Simulation summary

Formula & Space group & System & measured & Functional & Remark & Result \\
\hline
Hf4Zr16O37S & P1 & neutral Zr vacancy, Zr-rich & - & r²SCAN & - & energy of formation 1.89 eV \\
P₁₄SnZn & Pnma, orthorhombic & holes & - & HSE06 & - & absolute Seebeck coefficient S(T = 300 K) at doping level N = 1e+18 cm⁻³ 613 uV/K; absolute Seebeck coefficient S(T = 300 K) at doping level N = 1e+19 cm⁻³ 416 uV/K; absolute Seebeck coefficient S(T = 300 K) at doping level N = 1e+20 cm⁻³ 227 uV/K; absolute Seebeck coefficient S(T = 300 K) at doping level N = 1e+21 cm⁻³ 68 uV/K \\
Fe3Ge & Fm-3m & +0.5% uniaxial strain along [111] & Fe3Ge (Fm-3m): a = 5.77 Å (nanostructure, HAADF-STEM) & GGA-PBEsol & - & lattice parameter along the a axis 5.639 Å; ρ 8.896 g/cm³; mean nearest-neighbour distance 2.438 Å; shortest bond length from Ge to its first coordination sphere 2.438 Å; distance from germanium to the furthest atom in its first coordination sphere 2.452 Å; mean transverse normal strain -0.118 % \\
GeSc₂ & P4/nmm, tetragonal & - & - & r²SCAN & - & compression modulus 83 GPa \\
BaCe2ZnS5 & I4/mcm & - & - & r2SCAN and HSE06 & - & wavenumber ν̃ of the most intense IR line 133 1/cm; intensity of the strongest infrared line 1694 km/mol; ΣI_IR 4555 km/mol; highest infrared-active longitudinal optical mode frequency 392 1/cm \\
Ca₃N₈ScTa₃ & R3̄m, rhombohedral & - & - & r²SCAN & - & ΔE(VB1–VB2) 0.00 eV \\
Ag₅Si & P6̄2m, hexagonal & - & - & GGA-PBEsol & - & lowest zone-centre optic mode frequency (negative when imaginary) 76.11 1/cm \\
ordered SrHf₀.₂₅Zr₀.₇₅O₃ & P1̄, triclinic & - & - & r²SCAN & - & shear modulus 91.3 GPa; elastic modulus (E) 231 GPa; Poisson ratio 0.26; ρ 5.97 g/cm³; bulk modulus 162 GPa; universal anisotropy index A^U 0.03 \\
La2MgZnS5 & Cmc21 & holes & - & HSE06 with spin–orbit coupling & - & absolute Seebeck coefficient S(T = 600 K) at doping level N = 1e+18 cm⁻³ 617 uV/K; absolute Seebeck coefficient S(T = 600 K) at doping level N = 1e+19 cm⁻³ 421 uV/K; absolute Seebeck coefficient S(T = 600 K) at doping level N = 1e+20 cm⁻³ 239 uV/K; absolute Seebeck coefficient S(T = 600 K) at doping level N = 1e+21 cm⁻³ 92 uV/K \\
Pnma TiSi(210) on P4/mmm FeNi(001), fit 2 & - & - & - & r2SCAN+rVV10 & - & work of separation per unit area 4.47 J m⁻²; shortest nearest-neighbor distance across the interface 2.28 Å; Φ(TiSi) − Φ(FeNi) -0.0449 eV \\
B₁₃C₂Li & Imma, orthorhombic & - & - & r²SCAN & - & average LO phonon energy 28 meV \\
CHfNTi & R3m, rhombohedral & - & - & r²SCAN & - & electronic density of states at the Fermi level N(E_F) 0.30 per eV per atom \\
ErAG (Al₅Er₃O₁₂) & - & - & Debye temperature = 630 K & r²SCAN & - & max. phonon frequency 880 1/cm; mean phonon frequency 432 1/cm; Debye temperature from the first moment of the phonon density of states 828 K; widest phononic band gap 39 1/cm; E_ZPE 80.3 meV/atom; gravimetric heat capacity at constant volume (298 K) 0.418 kJ/(kg K) \\
CaN₂Si & I4̄2d, tetragonal & - & CaN2Si (Pbca): optical gap = 4.5 eV (at an unstated temperature, by diffuse reflectance); CaN2Si (orthorhombic, Pbca): optical gap = 4.16 eV (powder, diffuse reflection spectrum) & HSE06 & - & calculated smallest direct gap 5.58 eV; bandgap calculated with spin–orbit coupling (SOC) 5.40 eV \\
AlBa₅Ir₂O₁₁ & Pnma, orthorhombic & - & - & HSE06 & - & calculated energy gap 1.40 eV \\
F₅Li₂Mn & C2/c, monoclinic & - & - & r2SCAN+U shifted to the HSE06 gap & - & static refractive index n(0) 1.49; ε_∞ 2.22; 589 nm refractive index 1.50; long-wavelength birefringence 0.083; birefringence value (Δn) at λ = 589 nm 0.089; ν_d 53 \\
CoFeZr₂ & P4/mmm, tetragonal & - & - & r²SCAN & - & unscreened Drude plasma frequency ħω_p 5.08 eV; ħω of the lowest plasmon 16.45 eV; solar absorptance at zero transmittance 46 %; luminous transmittance of a 10 nm thick film 21 %; width of the photon-energy range with hyperbolic dispersion 0.00 eV; average interband ε₂ between 800 and 2500 nm 17 \\
Rb3Ge2TaO8 & P-3m1 & - & - & r²SCAN & - & ΔE(VB1–VB2) 0.09 eV \\
O₆Ti₂Zr & P1, triclinic & - & - & r²SCAN & - & Kurtz–Perry effective second-harmonic generation coefficient d_KP 1.02 pm/V; d_max for E(2ω) ∥ E(ω) 1.59 pm/V; Miller coefficient 0.009 pm/V \\
BiSbSnZn & R3m, rhombohedral & - & - & r2SCAN+rVV10 & - & compression modulus 44 GPa \\
CuIrSi₂Sr & I4̄m2, tetragonal & - & - & r²SCAN & - & D(E_F) with spin-orbit interaction 0.41 per eV per atom \\
CrB-type SrSi & Cmcm & electrons & - & r2SCAN with spin–orbit coupling & The undoped crystal's own electrons and holes change the coefficient by 10 μV/K or more up to 10²¹ per cm³ at 300 K, up to 10²¹ at 600 K and up to 10²¹ at 900 K, and the second set's often at heavier doping and lower temperature too. Those values, of which some even have their sign reversed, hang on the overlap, and on giving electrons and holes the same relaxation time. r2SCAN can close a real gap & maximum power factor per unit relaxation time (PF/τ) at 300 K 0.0096 ×10¹⁰ W/(m K² s); maximum power factor per unit relaxation time (PF/τ) at 600 K 1.1 ×10¹⁰ W/(m K² s); maximum power factor per unit relaxation time (PF/τ) at 900 K 4.7 ×10¹⁰ W/(m K² s) \\
Sc₂SeSi & Cmcm, orthorhombic & - & - & r²SCAN & - & compression modulus 93 GPa \\
Ag3Al4 & I4mm & - & - & r²SCAN & - & spectral position of the reflectivity minimum 740 nm; reflectivity at the dip wavelength 76 % \\